compound & symmetry & case & functional & result & measured \\
\hline
scandium titanium nitride (ScTi$_4$N$_6$) & #12 & (10$\bar{1}$) surface plane & r²SCAN & surface energy 1.03 J/m² & - \\
C14H14F3NO3 & P-1 & - & r²SCAN+rVV10 & nearest neighbours (H–N) 1.05 Å; nearest neighbours (C–H) 1.08 Å; nearest neighbours (C–O) 1.24 Å; nearest neighbours (C–F) 1.34 Å; nearest neighbours (C–C) 1.36 Å & - \\
PtSiSb & #14 & at a temperature of 600 K & r²SCAN & frequency below which heat is carried in 100 nm grains (50%) 70 cm-1; frequency below which heat is carried in 100 nm grains (90%) 116 cm-1 & - \\
barium molybdenum oxide (BaMoO$_4$) & #63 & - & r²SCAN & volume 19.1 Å³ per atom & BaMoO4 (I41/a): volume = 16.67 Å³/atom (298 K, diffraction) \\
strontium yttrium oxide (Sr$_3$Y$_2$O$_6$) & #139 & electrons & HSE06 + SOC & highest power factor over relaxation time (with a coefficient of at least 100 microvolt per K, 900 K) 13 ×10¹⁰ W/(m K² s) & - \\
Ni3Ir2Zn & P-1 & - & r²SCAN & theoretical band gap with spin-orbit coupling 0.00 eV & - \\
strontium magnesium bismuth hydride (SrMgBiH) & #129 & - & r²SCAN & bulk over shear modulus 1.42; longitudinal sound speed 3.52 km/s; transverse sound speed 2.12 km/s; mean sound speed 2.34 km/s; Debye temperature 241 K; minimum lattice thermal conductivity 0.52 W/(m K) & - \\
Pt-Sn-Bi compound Pt$_2$SnBi & #59 & - & r²SCAN & mean Bader charge (Pt) -0.81 e; mean Bader charge (Sn) 0.98 e; mean Bader charge (Bi) 0.63 e & - \\
palladium indium antimonide (Pd$_6$InSb$_2$) & #189 & - & r²SCAN & resistivity times mean free path along worst axis 29.3 ×10⁻¹⁶ Ω m² & - \\
Cu$_4$Sr$_2$SbAs$_3$ & #115 & - & r²SCAN & states at Fermi level with spin-orbit coupling 0.29 per eV per atom & - \\
Ga$_2$Si$_2$Se$_7$ & #12 & - & r²SCAN & mean distance from the Se site to its first shell of neighbours 2.318 Å & - \\
C$_8$H$_{16}$CuF$_6$N$_4$O$_4$ & #15 & - & r²SCAN+rVV10 & mean Bader charge (N) -1.13 e; mean Bader charge (H) 0.24 e; mean Bader charge (Cu) 1.08 e; mean Bader charge (C) 1.09 e; mean Bader charge (O) -1.26 e; mean Bader charge (F) -0.68 e & - \\